Calculated properties

formula	symmetry	case	theory	remark	result	experiment
Mg2STe	#160	point defect V_Te⁰, 64-atom simulation cell	HSE06 hybrid DFT	-	calculated width of the largest electronic gap close to EF 2.118 eV; calculated highest occupied to lowest unoccupied eigenvalue gap 2.118 eV	-
C2LiO2	#12	point defect P_C (site 2 of 2), sublattice concentration 1/20	PBE0	-	calculated width of the largest electronic gap close to EF 2.636 eV; calculated highest occupied to lowest unoccupied eigenvalue gap 2.636 eV; M_tot per cell 1 Bohr magnetons; largest on-site spin moment 0.125 Bohr magnetons	-
1T-TiS2	P-3m1	-	B1WC	-	calculated width of the largest electronic gap close to EF 0.629 eV; calculated highest occupied to lowest unoccupied eigenvalue gap 0.629 eV	band gap = 0.17 eV (1T)
pyrite-type GeN2	-	point defect Rh_Ge, sublattice concentration 1/16	optB86b-vdW	doubtful: the moment doesn't fit the electron count, so bands are partly filled on this k-mesh	calculated width of the largest electronic gap close to EF 2.315 eV; calculated highest occupied to lowest unoccupied eigenvalue gap 0.000 eV	-
rhombohedral AlBiO3	-	point defect Li_Al, sublattice concentration 1/8	DD-RSH-CAM	-	calculated width of the largest electronic gap close to EF 2.508 eV; calculated highest occupied to lowest unoccupied eigenvalue gap 2.378 eV	-
AgZn2AlO4	I-42m	Pb substituting for Al, 1 in 4	DD-r2SCANH	doubtful	calculated width of the largest electronic gap close to EF 0.923 eV	-
Ga2MnS2Se2	#1	point defect S_i⁰, 35-atom simulation cell	HISS	-	calculated width of the largest electronic gap close to EF 2.884 eV; calculated highest occupied to lowest unoccupied eigenvalue gap 2.884 eV; M_tot per cell 25 Bohr magnetons; largest on-site spin moment 4.567 Bohr magnetons	-
CsLiMgS2	#12	-	DFT (PBEsol)	-	calculated width of the largest electronic gap close to EF 3.180 eV; calculated highest occupied to lowest unoccupied eigenvalue gap 3.180 eV	-
CrVO4-type InO4P	#63	point defect Ge_In, sublattice concentration 1/6	DFT (PBEsol)	-	calculated width of the largest electronic gap close to EF 1.388 eV; calculated highest occupied to lowest unoccupied eigenvalue gap 0.000 eV	undoped InO4P (orthorhombic, Cmcm): band gap = 4.5 eV
Al4In3N8Sc	#5	-	HLE16	-	calculated width of the largest electronic gap close to EF 2.553 eV; calculated highest occupied to lowest unoccupied eigenvalue gap 2.553 eV	-
TlSe-type InGaTe2	I4/mcm	V substituting for Ga, 1 in 8	PBE0-1/3	-	calculated width of the largest electronic gap close to EF 1.043 eV; calculated highest occupied to lowest unoccupied eigenvalue gap 1.043 eV; M_tot per cell 2 Bohr magnetons; largest on-site spin moment 2.110 Bohr magnetons	-
AgScSrTe3	#11	point defect Cu_Ag, sublattice concentration 1/4	HISS	-	calculated width of the largest electronic gap close to EF 1.301 eV; calculated highest occupied to lowest unoccupied eigenvalue gap 1.301 eV	-
Bi2S3Sb2Te3	-	2D sheet	TASK	-	calculated width of the largest electronic gap close to EF 1.394 eV; calculated highest occupied to lowest unoccupied eigenvalue gap 1.394 eV	-
Al2Ga3In3P8	#16	point defect B_Al, sublattice concentration 1/4	r2SCAN meta-GGA	-	calculated width of the largest electronic gap close to EF 1.636 eV; calculated highest occupied to lowest unoccupied eigenvalue gap 1.636 eV	-
AsNiO2	#1	point defect V_O⁰ (site 2 of 4), 32-atom simulation cell	HSEsol	not the ground state	calculated width of the largest electronic gap close to EF 1.501 eV; calculated highest occupied to lowest unoccupied eigenvalue gap 1.501 eV; M_tot per cell 8 Bohr magnetons; largest on-site spin moment 1.704 Bohr magnetons	-
InNbO4	#30	point defect In_Nb⁰, 24-atom simulation cell	HSE06 hybrid DFT	-	calculated width of the largest electronic gap close to EF 3.016 eV; calculated highest occupied to lowest unoccupied eigenvalue gap 1.531 eV; M_tot per cell 2 Bohr magnetons; largest on-site spin moment 0.806 Bohr magnetons	-
SSeW	#51	point defect Se_i⁰, 24-atom simulation cell	r2SCAN0+SOC	doubtful: the cells may differ in a second way, such as a distortion that only some of them made, so their differences needn't come from the stated change	calculated width of the largest electronic gap close to EF 1.722 eV; calculated highest occupied to lowest unoccupied eigenvalue gap 1.722 eV	SSeW (P3m1): optical gap = 1.89 eV (film, 1 layer, 4 K, reflectance contrast and photoluminescence)
Al5P4As	Cm	neutral Al vacancy (site 1 of 5), 50-atom cell	DD-r2SCANH	doubtful: the run may have ended in a false, metastable or unconverged electronic or spin state	calculated width of the largest electronic gap close to EF 1.030 eV; M_tot per cell 1 Bohr magnetons; largest on-site spin moment 0.293 Bohr magnetons	-
CuC2N3	Cmcm	Ge substituting for C, 1 in 12	HISS	-	calculated width of the largest electronic gap close to EF 2.134 eV; calculated highest occupied to lowest unoccupied eigenvalue gap 2.134 eV	-
cubic SrTiO3	Pm-3m	Ge substituting for Ti, 1 in 8	vdW-DF3-opt1	-	calculated width of the largest electronic gap close to EF 1.990 eV; calculated highest occupied to lowest unoccupied eigenvalue gap 1.990 eV	undoped SrTiO3 (Pm-3m): band gap = 3.2 eV (powder, photoelectrochemical photocurrent spectrum)
A-type Y2O3	P-3m1	Ti substituting for Y, 1 in 18	HSE06 hybrid DFT	-	calculated width of the largest electronic gap close to EF 3.285 eV; calculated highest occupied to lowest unoccupied eigenvalue gap 1.655 eV; M_tot per cell 1 Bohr magnetons; largest on-site spin moment 0.890 Bohr magnetons	undoped Y2O3 (Ia-3): band gap = 5.6 eV (approximate)
stannite Cu2HgGeS4	I-42m	V substituting for Hg, 1 in 5	HSE06 hybrid DFT	doubtful	calculated width of the largest electronic gap close to EF 0.771 eV	undoped Cu2HgGeS4 (high-temperature orthorhombic, Pmn21): band gap = 1.6 eV
Al19Ga4InP12Sb12	#8	-	HSE06 hybrid DFT	-	calculated width of the largest electronic gap close to EF 1.081 eV; calculated highest occupied to lowest unoccupied eigenvalue gap 1.081 eV	-
KPtRbTe2	#44	point defect Cs_Rb, sublattice concentration 1/8	GW (G0W0@r2SCAN)	-	calculated width of the largest electronic gap close to EF 1.920 eV; calculated highest occupied to lowest unoccupied eigenvalue gap 1.920 eV	-
BiMgO3	#146	-	HISS	-	calculated width of the largest electronic gap close to EF 2.453 eV; calculated highest occupied to lowest unoccupied eigenvalue gap 2.453 eV	-